Simulation summary

Mn3Mo on amorphous HfO2 by r2SCAN with HSE06 band edges (remark: a learned potential made the glass; doubtful) => hole Schottky barrier 3.865 eV
CsCmW2O8 [C2/c] by DFT (r2SCAN) => Cs-site Vzz 4.15 ×10²¹ V/m², EFG asymmetry (Cs) 0.62, magnitude of CQ(Cs) 0.344 MHz, highest zero-field quadrupole resonance frequency of the Cs nuclei 0.071 MHz, W-site Vzz 31.0 ×10²¹ V/m², EFG asymmetry (W) 0.66
AgCuPd2F8 [P-1, no. 2] by DFT (r2SCAN) => saturation magnetic polarisation Js 0.15 T, degree of spin polarisation at the Fermi energy -100 %
Sc3Ni8Al [R3m] by DFT (r2SCAN) => average Sc Bader charge 1.52 e, average Ni Bader charge -0.69 e, average Al Bader charge 0.95 e
amorphous tantalum titanium lanthanum oxide (Ti/(Ta+Ti+La) = 0.26, La/(Ta+Ti+La) = 0.13) by r2SCAN+rVV10 (remark: a learned potential made the glass) => mass density 6.67 g/cm³
TaNiPt2 [I4/mmm, no. 139] by DFT (r2SCAN) => Allen-Dynes logarithmic average frequency ωln calculated with the r2SCAN functional 15.8 meV, λep⟨(ħω)²⟩ 55 meV²
Ni5Pt2Ge [Immm, no. 71] by DFT (r2SCAN) => largest atom-resolved magnetic moment 0.70 μB, saturation magnetic polarisation Js 0.42 T, magnitude of the spin polarization at the Fermi level 33 %, magnetic energy difference ΔE = E_other − EFM (lowest-energy other order) 49 meV per magnetic atom
SnSeS [P63mc, no. 186] by r2SCAN+rVV10 => electron density-of-states effective mass 0.82 m_e, Nc at 300 K 1.9e+19 cm⁻³, spacing of the two lowest CBs 0.33 eV, hole effective mass 1.5 m_e, density of states effective mass of holes 5.9 m_e, valence band effective density of states Nv at 300 K 3.6e+20 cm⁻³
magnesium orthosilicate [P-3m1, no. 164], electron transport by r2SCAN+SOC => S (300 K, doping 1e+18 cm⁻³) -383 uV/K, S (300 K, doping 1e+19 cm⁻³) -194 uV/K, S (300 K, doping 1e+20 cm⁻³) -59 uV/K
CsAlSnF6 [Cm, no. 8] by DFT (r2SCAN) => convex hull distance ΔE_hull 28 meV/atom, cohesive energy per atom 4.63 eV per atom, ρ 4.11 g/cm³, ΔEf with SOC -3.205 eV per atom
film of hexagonal Ru(10-10) on cubic FeSi(100) by r2SCAN+rVV10 => shortest nearest-neighbor distance across the interface 2.25 angstrom, interface dipole (ID) 0.253 eV
U2TiC2 [C2, no. 5] by DFT (r2SCAN) => heat of formation -0.47 eV per atom
Sc8Hf2Zr [C2/m] by DFT (r2SCAN) => partial DOS of Sc 3d states at EF per eV and Sc atom 0.93, partial DOS of Hf 5d states at EF per eV and Hf atom 0.92, partial DOS of Zr 4d states at EF per eV and Zr atom 0.90
N [P63/mmc], at 1.5 GPa by PBEsol+D3(BJ) => calculated lowest direct bandgap 6.387 eV; vs observed: N2 (Pa-3): optical gap = 8.5 eV (film, 6 K, VUV absorption)
Rb2BiNpTe4 [P2/m, no. 10] by r2SCAN+rVV10 => average Rb Bader charge 0.77 e, average Bi Bader charge 0.91 e, average Np Bader charge 1.69 e, average Te Bader charge -1.04 e
Ca2NiGe2 [C2/m, no. 12] by DFT (r2SCAN) => partial DOS of Ca 3d states at EF per eV and Ca atom 0.27, partial DOS of Ni 3d states at EF per eV and Ni atom 0.62, partial DOS of Ge 4s states at EF per eV and Ge atom 0.021, partial DOS of Ge 4p states at EF per eV and Ge atom 0.42
SrAlTaO5 (100) surface [C2/c, no. 15], against: GaN by band alignment (HSE06, as a correction to r2SCAN) (remark: about 0.5 eV less on a face of like energy) => hole barrier height Φh from GaN (HSE06) 1.28 eV
FeCo6Al5 [Cmmm, no. 65], neutral aluminum vacancy, 4i site at (0, 0.33, 0), Al-rich conditions by DFT (r2SCAN) (remark: ends as Co on Al's site beside a vacancy of Co) => formation energy before geometry optimization 4.20 eV, total moment difference (final − initial) 3.5 μB
In3PuBr6 [P21/c, no. 14] by r2SCAN+U => saturation magnetic polarisation Js 0.16 T
zinc-blende GaAs [F-43m], B on Ga's site next to a vacancy of As by hybrid DFT (HSE06) (remark: B_Ga–v_As can rearrange into a lower defect; shallow levels aren't counted) => maximum stable charge 3 e
manganese cordierite Mn2Al4Si5O18 by r2SCAN+U => number of 2p electrons per oxygen atom in filled states 5.2, O 2p-band center vs. VBM (occupied states) -3.70 eV
HgZn4S3Te2 [Imm2] by vdW-DF-C09 => calculated band gap 0.31 eV
Na3MoO4F [Pnma, no. 62] by DFT (r2SCAN) => average Na Bader charge 0.90 e, average Mo Bader charge 2.69 e, average O Bader charge -1.12 e, average F Bader charge -0.89 e
Ag2Bi2O2SeS [P4mm, no. 99] by DFT (r2SCAN) => wavenumber of the most intense infrared band 249 cm^-1, IIR of the strongest band 2767 km/mol, sum of infrared (IR) band intensities 8272 km/mol, largest ωLO among the polar modes 494 cm^-1